Simulation summary

| Crystal | Space group | System | experimental value | Functional | Result |
|---|---|---|---|---|---|
| Ru2TiGe | Fm-3m, no. 225 | - | - | r²SCAN | isochoric heat capacity (50 K) 13.6 J/(mol K); isochoric heat capacity (100 K) 50.4 J/(mol K); isochoric heat capacity (200 K) 82.4 J/(mol K); isochoric heat capacity (298 K) 91.2 J/(mol K); isochoric heat capacity (600 K) 97.6 J/(mol K); isochoric heat capacity (1000 K) 98.8 J/(mol K) |
| Ti6CuAl5 | Cmmm, no. 65 | - | - | r²SCAN | energy above hull 12 meV/atom; cohesive energy 4.56 eV/atom; states at Fermi level 0.38 per eV per atom; unenhanced Sommerfeld coefficient 10.8 mJ/(mol K²); density 4.22 g/cm³ |
| CoNiInSb | Pmma, no. 51 | - | - | PBEsol+DMFT | electronic heat capacity coefficient γ 21.080 mJ/(mol K²) |
| Zr3ZnO | Cmcm | - | - | r2SCAN, harmonic, at constant volume | harmonic heat capacity at 298 K by r2SCAN 113.0 J/(mol K) |
| IrRh2Pt | I-4m2, no. 119 | - | - | PBEsol+DMFT | electronic heat capacity coefficient γ 13.144 mJ/(mol K²) |
| chalcopyrite CuInSe2 | - | - | linear thermal expansion coefficient = 6.6 10⁻⁶/K (chalcopyrite, 300 K), standard entropy = 158.2 J/(mol K) (298.15 K, adiabatic calorimetry) | PET-OMAD-S (machine-learned potential) | lowest optical phonon at the zone centre (negative if imaginary) 53.68 cm⁻¹; mean linear thermal expansion coefficient at 300 K 6.850 10⁻⁶/K; mean Grüneisen parameter at 300 K 0.748; heat capacity at constant pressure at 300 K 96.12 J/(mol K); entropy at 298.15 K 162.16 J/(mol K) |
| BaCu2Ga2 | C2/c, no. 15 | - | - | r²SCAN | energy above hull 36 meV/atom; cohesive energy 3.41 eV/atom; states at Fermi level 0.30 per eV per atom; unenhanced Sommerfeld coefficient 3.50 mJ/(mol K²); density 6.19 g/cm³ |
| double perovskite La2FeCrO6 | P2_1/c, no. 14 | - | - | r2SCAN+U | vibrational entropy (50 K) 13 J/(mol K); vibrational entropy (100 K) 51 J/(mol K); vibrational entropy (200 K) 137 J/(mol K); vibrational entropy (298 K) 210 J/(mol K); vibrational entropy (600 K) 364 J/(mol K); vibrational entropy (1000 K) 486 J/(mol K) |
| thio-LISICON Li4GeS4 | - | - | - | r²SCAN | isochoric heat capacity (50 K) 36.9 J/(mol K); isochoric heat capacity (100 K) 94.5 J/(mol K); isochoric heat capacity (200 K) 166.5 J/(mol K); isochoric heat capacity (298 K) 194.4 J/(mol K); isochoric heat capacity (600 K) 216.0 J/(mol K); isochoric heat capacity (1000 K) 221.4 J/(mol K) |
| SrNi2P2 | I4/mmm | - | - | PBEsol+DMFT | electronic heat capacity coefficient γ 8.050 mJ/(mol K²) |
| HfZrInC | P-3m1 | - | - | r²SCAN | energy above hull 2 meV/atom; cohesive energy 6.34 eV/atom; states at Fermi level 0.24 per eV per atom; unenhanced Sommerfeld coefficient 2.32 mJ/(mol K²); density 9.15 g/cm³; formation energy with spin-orbit coupling -0.827 eV/atom |
| Nb5Ga3 | I4/mcm | - | - | r²SCAN | isochoric heat capacity (50 K) 44.0 J/(mol K); isochoric heat capacity (100 K) 119.2 J/(mol K); isochoric heat capacity (200 K) 172.8 J/(mol K); isochoric heat capacity (298 K) 186.4 J/(mol K); isochoric heat capacity (600 K) 196.0 J/(mol K); isochoric heat capacity (1000 K) 198.4 J/(mol K) |
| ZrNi2Si2 | I4/mmm, no. 139 | pressure: 7.5 GPa | - | PET-OMAD-S (machine-learned potential) | lowest optical phonon at the zone centre (negative if imaginary) 185.7 cm⁻¹; mean linear thermal expansion coefficient at 300 K 10.77 10⁻⁶/K; mean Grüneisen parameter at 300 K 2.330; heat capacity at constant pressure at 300 K 109.40 J/(mol K); entropy at 298.15 K 119.30 J/(mol K) |
| Ti2Cu3 | P4/nmm, no. 129 | - | - | PBEsol+DMFT | electronic heat capacity coefficient γ 12.440 mJ/(mol K²) |
| Zr3Pd4In2 | P-3m1, no. 164 | - | - | PBEsol+DMFT | electronic heat capacity coefficient γ 10.251 mJ/(mol K²) |
| Mg2CdO3 | Cc, no. 9 | - | - | r²SCAN | vibrational entropy (50 K) 9.0 J/(mol K); vibrational entropy (100 K) 29.4 J/(mol K); vibrational entropy (200 K) 74.4 J/(mol K); vibrational entropy (298 K) 115.2 J/(mol K); vibrational entropy (600 K) 205.2 J/(mol K); vibrational entropy (1000 K) 278.4 J/(mol K) |
| Co4Pt3Ni | Immm | - | - | PBEsol+DMFT | electronic heat capacity coefficient γ 158.96 mJ/(mol K²) |
| Cu2F3 | C2/c, no. 15 | - | - | r²SCAN | energy above hull 112 meV/atom; cohesive energy 3.62 eV/atom; states at Fermi level 0.29 per eV per atom; unenhanced Sommerfeld coefficient 3.40 mJ/(mol K²); density 5.16 g/cm³ |
| MgScRhPt | F-43m, no. 216 | - | - | PBEsol+DMFT | electronic heat capacity coefficient γ 4.188 mJ/(mol K²) |
| Ni8N | Fm-3m | +1.5% uniaxial strain along [001] | - | PBEsol+DMFT | electronic heat capacity coefficient γ 87.363 mJ/(mol K²) |
| Ti4CuNiAl6 | P-3m1, no. 164 | - | - | PBEsol+DMFT | electronic heat capacity coefficient γ 35.15 mJ/(mol K²) |
| MgRhAu | Cm | - | - | r²SCAN | energy above hull 76 meV/atom; cohesive energy 3.88 eV/atom; states at Fermi level 0.54 per eV per atom; unenhanced Sommerfeld coefficient 3.81 mJ/(mol K²); density 11.38 g/cm³; formation energy with spin-orbit coupling -0.372 eV/atom |
| Sn3SbSe2 | Pnma, no. 62 | - | - | r2SCAN+rVV10 | energy above hull 55 meV/atom; cohesive energy 3.37 eV/atom; states at Fermi level 0.35 per eV per atom; unenhanced Sommerfeld coefficient 4.98 mJ/(mol K²); density 6.29 g/cm³; formation energy with spin-orbit coupling -0.262 eV/atom |
| RhZnSb | F-43m, no. 216 | (110) face, 4.3 Å thick layer | - | PBEsol+DMFT | electronic heat capacity coefficient γ 5.031 mJ/(mol K²) |